{"formula": "Mn₂FeBe₃", "sg": "R-3m", "xc": "DFT (r2SCAN)", "max. atomic moment [Bohr magnetons]": 3.33, "magnetisation μ0M [T]": 0.00, "abs(P(EF)) [%]": 0.0, "lowest energy among non-FM spin configurations, referenced to FM [meV per magnetic atom]": -73.1}
{"formula": "La₆YI", "sg": "P-6m2", "xc": "r2SCAN+rVV10", "max. atomic moment [Bohr magnetons]": 0.47, "magnetisation μ0M [T]": 0.06, "abs(P(EF)) [%]": 2, "lowest energy among non-FM spin configurations, referenced to FM [meV per magnetic atom]": 298}
{"formula": "NiTiF₆", "sg": "R-3", "xc": "r2SCAN+U+rVV10", "max. atomic moment [Bohr magnetons]": 1.76, "magnetisation μ0M [T]": 0.00, "lowest energy among non-FM spin configurations, referenced to FM [meV per magnetic atom]": -2}
{"formula": "Li₄MnO₃", "sg": "I-4m2", "xc": "DFT (r2SCAN)", "max. atomic moment [Bohr magnetons]": 3.93, "magnetisation μ0M [T]": 0.00, "lowest energy among non-FM spin configurations, referenced to FM [meV per magnetic atom]": -178.8}
{"formula": "Heusler Ni₂MnIn", "xc": "DFT (r2SCAN)", "max. atomic moment [Bohr magnetons]": 3.85, "magnetisation μ0M [T]": 1.03, "abs(P(EF)) [%]": 58, "lowest energy among non-FM spin configurations, referenced to FM [meV per magnetic atom]": 31, "experimental value": "ordered moment 3.7 μB (for Mn, 15 K, XMCD), saturation moment per atom 1.1 μB (powder, ground-state spontaneous magnetisation)"}
{"formula": "NiMnAl2O6", "sg": "R3", "xc": "r2SCAN+U", "max. atomic moment [Bohr magnetons]": 2.58, "lowest energy among non-FM spin configurations, referenced to FM [meV per magnetic atom]": -43}
{"formula": "BaSr(O₂)₃", "sg": "Pm-3", "xc": "DFT-PBE", "max. atomic moment [Bohr magnetons]": 0.22, "magnetisation μ0M [T]": 0.19, "abs(P(EF)) [%]": 100, "lowest energy among non-FM spin configurations, referenced to FM [meV per magnetic atom]": 8}
{"formula": "LiGdO₂", "sg": "C2/m", "xc": "DFT (r2SCAN)", "max. atomic moment [Bohr magnetons]": 6.87, "magnetisation μ0M [T]": 0.00, "lowest energy among non-FM spin configurations, referenced to FM [meV per magnetic atom]": -4}
{"formula": "Li2TiVO4", "sg": "I-4m2", "xc": "DFT (r2SCAN)", "max. atomic moment [Bohr magnetons]": 1.69, "magnetisation μ0M [T]": 0.00, "abs(P(EF)) [%]": 0.0, "lowest energy among non-FM spin configurations, referenced to FM [meV per magnetic atom]": -152}
{"formula": "VSbO₄", "sg": "Cmmm", "xc": "r2SCAN+U", "max. atomic moment [Bohr magnetons]": 1.52, "magnetisation μ0M [T]": 0.00, "lowest energy among non-FM spin configurations, referenced to FM [meV per magnetic atom]": -27}
{"formula": "CeScAs", "sg": "I4/mmm", "xc": "DFT (r2SCAN)", "max. atomic moment [Bohr magnetons]": 1.38, "magnetisation μ0M [T]": 0.44, "abs(P(EF)) [%]": 45, "lowest energy among non-FM spin configurations, referenced to FM [meV per magnetic atom]": 42}
{"formula": "Eu₃AsN", "sg": "Pm-3m", "xc": "DFT (r2SCAN)", "max. atomic moment [Bohr magnetons]": 6.64, "magnetisation μ0M [T]": 2.06, "abs(P(EF)) [%]": 97, "lowest energy among non-FM spin configurations, referenced to FM [meV per magnetic atom]": 54}